First-principles data

Crystal, Symmetry, System, Functional, Remark, Result, lab value
hexagonal nickel selenide, No. 194, -, PW91, doubtful, average electron speed at the Fermi level 4.401 10⁵ m/s, -
HgGa2, Fm-3m, -, DFT-PBEsol, doubtful, average electron speed at the Fermi level 11.36 10⁵ m/s, -
bcc silver, -, -, DFT (LDA), -, average electron speed at the Fermi level 13.73 10⁵ m/s, -
AlAu2Ti, No. 225, lattice fixed to that of ScAu2Al, DFT-PBEsol, doubtful, average electron speed at the Fermi level 4.018 10⁵ m/s, -
nickeline (NiAs), P63/mmc, -, DFT-PBEsol, doubtful, average electron speed at the Fermi level 5.439 10⁵ m/s, -
B2 CuPd, -, (110) in-plane biaxial strain of -1.5%, DFT-PBE, -, average electron speed at the Fermi level 3.824 10⁵ m/s; strain energy 6.624 meV/atom, -
α-nickel(II) sulfide, -, -1.6% uniaxial deformation along [1-100], DFT-PBEsol, doubtful, average electron speed at the Fermi level 3.391 10⁵ m/s, -
D022 vanadium trialuminide, No. 139, (001) in-plane biaxial strain of +3%, LAK, -, average electron speed at the Fermi level 2.218 10⁵ m/s, -
Cu3Au-type Cu3Pd, -, (001) in-plane biaxial strain of +1.6%, WC, doubtful, average electron speed at the Fermi level 7.010 10⁵ m/s, -
LaAlSi, P-6m2, on the lattice of SrAlSi, DFT-PBE, -, average electron speed at the Fermi level 4.206 10⁵ m/s, -
α-tantalum hemicarbide, No. 164, -, DFT-r2SCAN, doubtful, average electron speed at the Fermi level 4.537 10⁵ m/s, -
ε-titanium hydride, No. 139, -, DFT (LDA), doubtful, average electron speed at the Fermi level 2.180 10⁵ m/s, -
α′-Ag3In, Pm-3m, -, rev-vdW-DF2, -, average electron speed at the Fermi level 12.34 10⁵ m/s, -
Al3Ag, No. 65, lattice fixed to that of CuAl3, DFT-PBE, doubtful, average electron speed at the Fermi level 10.26 10⁵ m/s, -
MoTiTa, No. 156, -, DFT-PBEsol, doubtful, average electron speed at the Fermi level 3.225 10⁵ m/s, -
MoAg, No. 129, -, DFT (LDA), doubtful, average electron speed at the Fermi level 4.195 10⁵ m/s, -
AlMo, No. 65, +4.5% uniaxial deformation along [100], rSCAN, doubtful, average electron speed at the Fermi level 6.319 10⁵ m/s, -
β1-trinickel silicide, -, -, DFT-PBEsol, -, average electron speed at the Fermi level 1.497 10⁵ m/s; isotropic shear modulus μ (Hill approximation) 118.0 GPa; E_VRH 303.9 GPa; C11 351.6 GPa; C12 182.4 GPa; C44 147.4 GPa, Young's modulus = 139.3 GPa
InCuPd2, No. 187, lattice fixed to that of Ag2CuIn, DFT-r2SCAN, -, average electron speed at the Fermi level 6.568 10⁵ m/s; direction-averaged Drude plasma frequency 5.700 eV; in-plane Drude plasma frequency 5.627 eV; intraband plasma frequency ω_p (E ∥ c) 5.844 eV; ⟨ρλ⟩ (orientational average) 11.29 10⁻¹⁶ Ω m²; ρλ figure of merit for basal-plane transport 10.87 10⁻¹⁶ Ω m², -
In2CuAg, No. 156, -, WC, doubtful, average electron speed at the Fermi level 9.144 10⁵ m/s, -
dicobalt phosphide, No. 225, lattice fixed to that of Ir2P, DFT-PBEsol, -, average electron speed at the Fermi level 3.465 10⁵ m/s; highest spin moment of any atom 0.000 μ_B, -
hcp Re, P63/mmc, -2.4% biaxial strain in the (0001) plane, AM05, doubtful, average electron speed at the Fermi level 5.964 10⁵ m/s, -
B2 IrAl, Pm-3m, "-1.5% biaxial strain in the (001) plane, other dimensions held", DFT-r2SCAN, doubtful, average electron speed at the Fermi level 3.979 10⁵ m/s, -
ZrTiN2, P-6m2, started as P3m1, WC, doubtful, average electron speed at the Fermi level 4.172 10⁵ m/s, -
In3La, No. 221, +1.5% uniaxial deformation along [110], revPBE, doubtful, average electron speed at the Fermi level 5.718 10⁵ m/s, -
α-titanium, -, pressure: 12 GPa, DFT-r2SCAN, doubtful, average electron speed at the Fermi level 3.189 10⁵ m/s, -
hcp La, P63/mmc, -1.5% biaxial strain in the (10-10) plane, PBEsol+SOC, doubtful, average electron speed at the Fermi level 2.917 10⁵ m/s, -
AgSn, P-3m1, -, DFT (LDA), doubtful, average electron speed at the Fermi level 10.36 10⁵ m/s, -
AuCu3-type YIn3, Pm-3m, -, r2SCAN+rVV10, doubtful, average electron speed at the Fermi level 6.716 10⁵ m/s, -
AuCu2In, P3m1, -, DFT-PBE, doubtful, average electron speed at the Fermi level 9.139 10⁵ m/s, -
titanium monosulfide, No. 187, -, DFT-PBE, -, average electron speed at the Fermi level 2.348 10⁵ m/s, -
Co2FeAl, P4/mmm, -, rVV10, -, average electron speed at the Fermi level 4.671 10⁵ m/s; highest spin moment of any atom 2.782 μ_B, "CoFe0.5Al0.5 (Pm-3m): ordered moment = 2.68 μB (film, 10 nm, for Fe, 300 K, XMCD sum rules)"